{"formula": "monoclinic Ga2SSeTe", "sg": "Cc, no. 9", "case": "bromine replacing selenium (Br_Se), 1 in 6", "xc": "hybrid DFT (HSE06)", "calculated widest gap in the density of states around EF [eV]": 1.692, "calculated HOMO-LUMO gap [eV]": 0.000}
{"formula": "stannite Cu2CdSnTe4", "xc": "DFT (r2SCAN)", "calculated widest gap in the density of states around EF [eV]": 0.488, "calculated HOMO-LUMO gap [eV]": 0.165}
{"formula": "In3Ga2AlAs6", "sg": "Pm", "case": "Bi substituting for As (site 4 of 6), 1 in 24", "xc": "hybrid DFT (HSE06)", "calculated widest gap in the density of states around EF [eV]": 0.408, "calculated HOMO-LUMO gap [eV]": 0.408}
{"formula": "ilmenite-type ZnGeO3", "sg": "R-3, no. 148", "case": "niobium replacing germanium (Nb_Ge), 7.14% Nb", "xc": "hybrid DFT (HSE06)", "calculated widest gap in the density of states around EF [eV]": 3.487, "calculated HOMO-LUMO gap [eV]": 0.989, "total spin magnetic moment of the cell [μB]": 1, "highest spin moment of any atom [μB]": 0.552}
{"formula": "monoclinic K2H2VOF5", "sg": "C2/c, no. 15", "xc": "CAM-B3LYP", "calculated widest gap in the density of states around EF [eV]": 7.376, "calculated HOMO-LUMO gap [eV]": 7.376, "highest spin moment of any atom [μB]": 1.852}
{"formula": "Co2WSi3", "sg": "P-4m2", "xc": "hybrid DFT (HSE06)", "calculated widest gap in the density of states around EF [eV]": 0.618, "calculated HOMO-LUMO gap [eV]": 0.618}
{"formula": "orthorhombic Mg2PN3", "sg": "Cmc21, no. 36", "case": "iridium replacing magnesium (Ir_Mg), 1 in 12", "measured": "undoped Mg2PN3 (Cmc21): band gap 5.0 eV (powder, diffuse reflectance)", "xc": "hybrid DFT (HSE06)", "calculated widest gap in the density of states around EF [eV]": 2.299, "calculated HOMO-LUMO gap [eV]": 2.299, "total spin magnetic moment of the cell [μB]": 1, "highest spin moment of any atom [μB]": 0.539}
{"formula": "trigonal InGa5Sb6", "sg": "P3m1, no. 156", "xc": "PBE0", "calculated widest gap in the density of states around EF [eV]": 1.045, "calculated HOMO-LUMO gap [eV]": 1.045}
{"formula": "monoclinic CdZn2S2Se", "sg": "Cm, no. 8", "case": "neutral interstitial selenium (Se_i), 36-atom cell", "xc": "hybrid DFT (HSE06)", "calculated widest gap in the density of states around EF [eV]": 1.953, "calculated HOMO-LUMO gap [eV]": 1.953}
{"formula": "tetragonal SrTiO3", "case": "calcium replacing strontium (Ca_Sr), 1 in 8", "measured": "undoped SrTiO3 (perovskite, I4/mcm): band gap 3.26 eV (single crystal, 3 K, optical absorption)", "xc": "DFT (r2SCAN)", "calculated widest gap in the density of states around EF [eV]": 2.390, "calculated HOMO-LUMO gap [eV]": 2.390}
{"formula": "SiBiTe3", "case": "sheet", "xc": "optB86b-vdW", "calculated widest gap in the density of states around EF [eV]": 1.353, "calculated HOMO-LUMO gap [eV]": 1.353}
{"formula": "fergusonite LaNbO4", "measured": "band gap 4.35 eV (monoclinic fergusonite, powder, UV-vis diffuse reflectance)", "xc": "DFT-PBEsol", "calculated widest gap in the density of states around EF [eV]": 3.598, "calculated HOMO-LUMO gap [eV]": 3.598}
{"formula": "tetragonal Mg2SnSiP4", "sg": "I-4, no. 82", "case": "germanium replacing tin (Ge_Sn), 1 in 8", "xc": "evGW0@PBEsol", "calculated widest gap in the density of states around EF [eV]": 2.212, "calculated HOMO-LUMO gap [eV]": 2.212}
{"formula": "MgCd5Te6", "sg": "P-4m2", "case": "As substituting for Te (site 1 of 3), 1 in 12", "xc": "hybrid DFT (HSE06)", "calculated widest gap in the density of states around EF [eV]": 1.491, "calculated HOMO-LUMO gap [eV]": 0.000}
{"formula": "HBiSe2O6", "sg": "Cmc21", "case": "Ge substituting for Bi, 1 in 4", "xc": "DFT (LDA)", "remark": "doubtful: the moment doesn't fit the electron count, so bands are partly filled on this k-mesh", "calculated widest gap in the density of states around EF [eV]": 1.520, "calculated HOMO-LUMO gap [eV]": 0.000}
{"formula": "monoclinic Na2TlFeO4", "sg": "P2/m, no. 10", "xc": "hybrid DFT (HSE06)", "calculated widest gap in the density of states around EF [eV]": 2.609, "calculated HOMO-LUMO gap [eV]": 2.609, "highest spin moment of any atom [μB]": 4.192}
{"formula": "hexagonal SrTa4O11", "sg": "P6322, no. 182", "case": "gold replacing tantalum (Au_Ta) (site 1 of 2), 1 in 8", "xc": "hybrid DFT (HSE06)", "calculated widest gap in the density of states around EF [eV]": 3.060, "calculated HOMO-LUMO gap [eV]": 3.060}
{"formula": "orthorhombic Cu2GaAlO4", "sg": "Pmma, no. 51", "case": "neutral vacant gallium site (Va_Ga), 32-atom cell", "measured": "undoped CuAl0.5Ga0.5O2 (alloy, R-3m): band gap 2.84 eV (optical absorption)", "xc": "CAM-B3LYP", "calculated widest gap in the density of states around EF [eV]": 1.729, "calculated HOMO-LUMO gap [eV]": 0.000, "total spin magnetic moment of the cell [μB]": 3, "highest spin moment of any atom [μB]": 0.303}
{"formula": "Ba2BiTaO6", "sg": "R-3", "measured": "Ba2BiTaO6 (R-3): band gap 3.2 eV (film, 40 nm, optical absorption)", "xc": "HSE03", "calculated widest gap in the density of states around EF [eV]": 3.409, "calculated HOMO-LUMO gap [eV]": 3.409}
{"formula": "monoclinic LiV3O8", "sg": "P21/m, no. 11", "case": "neutral interstitial oxygen (O_i), 48-atom cell", "xc": "hybrid DFT (HSE06)", "calculated widest gap in the density of states around EF [eV]": 2.313, "calculated HOMO-LUMO gap [eV]": 2.313}
{"formula": "rhombohedral Ba3Y4O9", "sg": "R3, no. 146", "measured": "band gap 5.59 eV (powder, diffuse reflectance)", "xc": "DFT (r2SCAN)", "calculated widest gap in the density of states around EF [eV]": 4.000, "calculated HOMO-LUMO gap [eV]": 4.000}
{"formula": "orthorhombic Sc2S3", "sg": "Fddd, no. 70", "case": "bismuth replacing sulfur (Bi_S) (site 1 of 2), 1 in 24", "measured": "undoped Sc2S3 (Fddd): band gap 2.53 eV (powder, diffuse reflection spectroscopy)", "xc": "DFT-PBEsol", "calculated widest gap in the density of states around EF [eV]": 0.245, "calculated HOMO-LUMO gap [eV]": 0.000}
{"formula": "rhombohedral PtNi3O6", "sg": "R3, no. 146", "case": "neutral copper at an interstitial site (Cu_i), 40-atom cell", "xc": "hybrid DFT (HSE06)", "calculated widest gap in the density of states around EF [eV]": 1.560, "calculated HOMO-LUMO gap [eV]": 0.000, "total spin magnetic moment of the cell [μB]": 5, "highest spin moment of any atom [μB]": 1.669}
{"formula": "cotunnite HfO2", "sg": "Pnma, no. 62", "case": "copper replacing hafnium (Cu_Hf), 25% Cu", "measured": "undoped HfO2 (phase not stated): band gap 5.8 eV (approximate value)", "xc": "SCAN", "calculated widest gap in the density of states around EF [eV]": 3.229, "calculated HOMO-LUMO gap [eV]": 0.000}
{"formula": "monoclinic Cd5HgS3Se3", "sg": "Cm, no. 8", "xc": "evGW0@PBEsol", "calculated widest gap in the density of states around EF [eV]": 0.995, "calculated HOMO-LUMO gap [eV]": 0.995}
{"formula": "Al6N5P", "sg": "P31m", "case": "neutral N-on-Al antisite (site 2 of 3), 36-atom cell", "xc": "hybrid DFT (HSE06)", "calculated widest gap in the density of states around EF [eV]": 1.989, "calculated HOMO-LUMO gap [eV]": 1.989}
{"formula": "rhombohedral LaFAt2", "sg": "R3m, no. 160", "xc": "HSE06+D3(BJ)", "calculated widest gap in the density of states around EF [eV]": 3.028, "calculated HOMO-LUMO gap [eV]": 3.028}